PBEsol, at 300 K with vibrations gives LiCu3Zn2 in No. 164 a vibrationally corrected PBEsol equilibrium volume at room temperature of 12.32 Å^3/atom.
PBEsol, at 300 K with vibrations predicts that TbB2C2 in P4/mbm has a vibrationally corrected PBEsol equilibrium volume at room temperature of 10.15 Å^3/atom. Experiment gives it a volume of 10.29 Å³/atom (diffraction).
PBEsol, at 300 K with vibrations gives La3AlO in No. 221 a vibrationally corrected PBEsol equilibrium volume at room temperature of 24.78 Å^3/atom.